Computed values

We ran r²SCAN and r²SCAN+rVV10 on beta-indium iodate and found that its electronic permittivity is 3.94, its ionic permittivity is 7.94, its refractive index is 1.98, its birefringence is 0.121, its reflectance below the gap is 0.109 and its electronic polarisability is 22.6 Å³ per formula unit. When perovskite CaZrS3 [Pnma] is calculated with HSE06, the electronic permittivity is 7.48, the refractive index is 2.74, the birefringence is 0.097, the reflectance below the gap is 0.216 and the electronic polarisability is 18.2 Å³ per formula unit. We ran r²SCAN on BiO6SbZr [#163] and found that its electronic permittivity is 4.84, its ionic permittivity is 35.8, its refractive index is 2.20, its birefringence is 0.083, its reflectance below the gap is 0.141 and its electronic polarisability is 16.8 Å³ per formula unit. When CoNaO6SmTa [#31] is calculated with r²SCAN, the electronic permittivity is 6.12, the lowest optical vibration is 71 cm⁻¹, the highest vibration at Γ, with the longitudinal shift is 934 cm⁻¹, the largest principal refractive index is 2.57 and the largest principal Born charge of Ta is 9.24 e. We ran HSE06 on Cu6NbTaTe8 [#115] and found that its electronic permittivity is 8.23, its refractive index is 2.87, its birefringence is 0.000, its reflectance below the gap is 0.233 and its electronic polarisability is 69.4 Å³ per formula unit. We ran HSE06 on usovite (Al2Ba2CaF14Mg) and found that its electronic permittivity is 2.14, its refractive index is 1.46, its birefringence is 0.003, its reflectance below the gap is 0.035 and its electronic polarisability is 16.9 Å³ per formula unit. Experiment gives Al2Ba2CaF14Mg (C2/c) a refractive index of 1.442 (usovite, at 589 nm, middle principal value). We ran r²SCAN on indium(I) tetrafluoroborate (InBF4) [#62] and found that its electronic permittivity is 2.49, its refractive index is 1.58, its birefringence is 0.004, its reflectance below the gap is 0.050, its electronic polarisability is 7.33 Å³ per formula unit and its highest polar longitudinal frequency is 1143 cm-1. We ran r²SCAN+U and HSE06 on Mn3O6W [#148] and found that its electronic permittivity is 4.75, its ionic permittivity is 24.7, its refractive index is 2.18, its birefringence is 0.021, its reflectance below the gap is 0.138 and its electronic polarisability is 15.8 Å³ per formula unit. We ran HSE06 on S2Sb2Se [#12] and found that its electronic permittivity is 10.0, its refractive index is 3.17, its birefringence is 1.179, its reflectance below the gap is 0.270 and its electronic polarisability is 23.8 Å³ per formula unit. When MgMn2Ge4O12 [C2] is calculated with HSE06, the electronic permittivity is 3.54, the refractive index is 1.88, the birefringence is 0.129, the reflectance below the gap is 0.094 and the electronic polarisability is 24.9 Å³ per formula unit. When GaIrS [#31] is calculated with HSE06, the electronic permittivity is 14.8, the refractive index is 3.84, the birefringence is 0.326, the reflectance below the gap is 0.345 and the electronic polarisability is 9.58 Å³ per formula unit. When Mg6MnO8 [Fm-3m] is calculated with HSE06, the electronic permittivity is 3.33, the refractive index is 1.82, the birefringence is 0.000, the reflectance below the gap is 0.085 and the electronic polarisability is 15.3 Å³ per formula unit. We ran r²SCAN and r²SCAN+rVV10 on AsBaCaMgSb [#36] and found that its electronic permittivity is 8.52, its ionic permittivity is 8.06, its refractive index is 2.92, its birefringence is 0.070, its reflectance below the gap is 0.240 and its electronic polarisability is 26.0 Å³ per formula unit. We ran r²SCAN on cubic potassium chlorate(VII) [#216] (remark: has imaginary modes) and found that its electronic permittivity is 2.04, its refractive index is 1.43, its birefringence is 0.000, its reflectance below the gap is 0.031, its electronic polarisability is 6.39 Å³ per formula unit and its highest polar longitudinal frequency is 1167 cm-1. In experiments on KClO4 (Pnma), the refractive index is 1.4724 (at 589 nm, tabulated value at the sodium D line). We ran HSE06 on post-perovskite calcium ruthenium trioxide and found that its electronic permittivity is 6.31, its refractive index is 2.51, its birefringence is 0.626, its reflectance below the gap is 0.185 and its electronic polarisability is 8.51 Å³ per formula unit. When Ba5Gd8Zn4O21 [I4/m] is calculated with HSE06, the electronic permittivity is 4.06, the refractive index is 2.01, the birefringence is 0.006, the reflectance below the gap is 0.113 and the electronic polarisability is 67.1 Å³ per formula unit.